Computed values

formula, symmetry, case, theory, remark, result, measured
CsSn, I4_1/acd, -, r²SCAN, -, electron mass (in the ab plane) 0.43 m_e; electron mass (along c) 0.38 m_e, -
Ag5(PO4)F2, Amm2, electrons as charge carriers, HSE06 with spin–orbit coupling, -, Seebeck coefficient at 300 K (doping 1e+18 per cm³) -393 μV/K; Seebeck coefficient at 300 K (doping 1e+19 per cm³) -203 μV/K; Seebeck coefficient at 300 K (doping 1e+20 per cm³) -63 μV/K, -
Y2MgVO6, C2/m, -, r2SCAN+U, -, mean spins with what they induce (V) 1 μB, -
C18H13NO, C2/c, -, r2SCAN+rVV10, -, bulk modulus 12 GPa, -
ZrNi15Ge4, P4/mmm, -, r²SCAN, -, permittivity at 633 nm (ε1) -13; permittivity at 633 nm (ε2) 27, -
NaPaNpSe4, Imma, -, r2SCAN+rVV10, -, mean Bader charge (Na) 0.86 e; mean Bader charge (Pa) 2.12 e; mean Bader charge (Np) 1.82 e; mean Bader charge (Se) -1.20 e, -
PtSeS, P2/m, "P2/m-type order, 67% pairs of dissimilar atoms", r2SCAN+D3(BJ), -, volume 21 Å³ per atom, -
NiFe2I8, C2/m, -, r2SCAN+U+rVV10, -, formation energy -0.2 eV per atom, -
YScZr6Cu4, I4mm, -, r2SCAN-L, -, density of states within about 0.4 eV of the Fermi level 0.929 states/eV per atom, -
W2MoS6, P-6m2, -, r2SCAN+rVV10 shifted to the HSE06 gap, -, refractive index at 589 nm (across c) 4.40; refractive index at 589 nm (along c) 2.96, -
Zr6AuIn, Pm-3, -, PBEsol with spin–orbit coupling, -, superconducting gap 0.047 meV; London penetration depth 71 nm; coherence length 1000 nm; Sommerfeld coefficient with phonon enhancement 22 mJ/(K² mol of formula units); states of both spins at Fermi level 0.85 per eV per atom; plasma energy 3.3 eV, -
SnPd2Cu, P4/mmm, -, r²SCAN, -, volume 15 Å³ per atom, -
cubic SrN2O6(111)/tetragonal ZnF2(101) interface, -, -, r2SCAN+rVV10, -, work of separation 0.603 J/m²; shortest distance across 2.01 Å; interface dipole 0.618 eV, -
Fe2Ga, Cmmm, -, GGA-PBEsol, -, phonon-limited resistivity at 300 K along the best direction 12.14 μΩ cm; mean spin polarisation of a current that phonons alone scatter 69 %; size of the mean spin polarisation of a current that phonons alone scatter 69 %; largest spin polarisation along any direction of a current that phonons alone scatter 86 %, -
ZrSSe, P3m1, "As substituting for Se (site 4 of 4), 25% As", HSE06+D3(BJ), "doubtful: the moment doesn't fit the electron count, so bands are partly filled on this k-mesh", computed gap between filled and empty levels 0.000 eV; net spin moment of the cell 0.556 μB; largest spin moment on one atom 0.218 μB, -
Sb2SnSe5, P1, "biaxial ε_∥ = -2.4%, (001) plane", HSE06+D3(BJ), -, computed smallest direct gap 2.175 eV, -
Ti2Cu3Ni, Cmmm, at the lattice parameters of Ti2Cu3Al, GGA-PBEsol, -, mean distance to the nearest neighbour 2.514 Å; mean distance from the Ni site to its 8 nearest neighbours 2.508 Å, -
SrNbF7, P2_1/m, -, r²SCAN, -, hole mass (along b) 3.0 m_e; hole mass (at 29° from a) 9.2 m_e; hole mass (at 29° from the normal to the ab plane) 12 m_e, -
CsLiUS3, Cmcm, -, r2SCAN+rVV10, -, energy above hull 0.0 meV/atom; cohesive energy 4.69 eV/atom; density 4.87 g/cm³; formation energy with spin-orbit coupling -1.750 eV/atom, -
PuRuB4, Cmmm, -, r²SCAN, -, mean Bader charge (Pu) 1.56 e; mean Bader charge (Ru) 0.07 e; mean Bader charge (B) -0.41 e, -
Fe3GaC, R-3m, -, r²SCAN, -, log moment slope with log volume 1.16; hydrostatic bulk modulus 155 GPa, -
KScIn2Br6, R3, -, r²SCAN, -, formation energy -1.6 eV per atom, -
barium manganese niobate, P-3m1, evaluated at temperature T = 300 K, r2SCAN+U, -, frequency below which heat is carried in 100 nm grains (50%) 100 cm-1; frequency below which heat is carried in 100 nm grains (90%) 296 cm-1, -
IrPt, P4/mmm, -, GGA-PBEsol, -, "density of states within about 0.2 eV of the Fermi level 1.409 states/eV per atom; Drude plasma energy (mean over directions) 8.680 eV; Drude plasma energy (in the basal plane) 8.463 eV; Drude plasma energy (along c) 9.100 eV; resistivity times mean free path, ρλ (mean over directions) 3.928 10⁻¹⁶ Ω m²; resistivity times mean free path, ρλ (in the basal plane) 4.160 10⁻¹⁶ Ω m²", -
TiRuFeAl, F-43m, -, GGA-PBEsol, without LO-TO splitting, highest zone-center phonon 344 cm⁻¹, -
CuNbS3, Pnma, Cu on Nb's site, HSE, further charges may be stable, transition level above valence band (+1/0) 0.24 eV; transition level below conduction band (+1/0) 0.78 eV; transition level above valence band (0/-2) 0.89 eV; transition level below conduction band (0/-2) 0.13 eV; transition level above valence band (-2/-3) 0.90 eV; transition level below conduction band (-2/-3) 0.11 eV, -
LiSn2BiSe4, P2/m, "neutral Bi_Sn center (site 1 of 2), 32-atom cell, μ_i = μ_i(pure element)", HSE, doubtful: it includes the strain energy of another functional's geometry, formation energy 0.4 eV, -
perovskite holmium scandate, -, -, r²SCAN, 4f levels left out, computed band gap 5.1 eV, "HoScO3 (Pnma): band gap 5.95 eV (film, ellipsometry)"
In2Al3As4Sb, Cm, -, GGA-PBEsol, -, bulk modulus 61 GPa, -
Sn2TaSe6, C2/m, -, r2SCAN+rVV10, -, plasma frequency 2.14 eV; rms Fermi velocity 4.96 ×10⁵ m/s; resistivity times mean free path 54.5 ×10⁻¹⁶ Ω m²; lowest plasma frequency 0.43 eV; highest plasma frequency 3.34 eV; resistivity times mean free path along best axis 22.3 ×10⁻¹⁶ Ω m², -
HfMn6Sn6, P6/mmm, -, r2SCAN+DMFT at 600 K with a fixed double counting, -, resistivity's change with a tenth of the assumed scattering rate 1 %; paramagnet's power factor at 600 K by DMFT 0.0 μW/(cm K²); paramagnet's electronic thermal conductivity at 600 K by DMFT 7.0 W/(m K), -
junction between β-Ga1.5Al0.5O3 and β-Ga0.5Al1.5O3 on a (−201) β-Ga1.5Al0.5O3 substrate, -, -, a dielectric-dependent hybrid with spin–orbit coupling, this method failed a lab check: barrier for holes, hole barrier from the first layer into the second 0.351 eV, -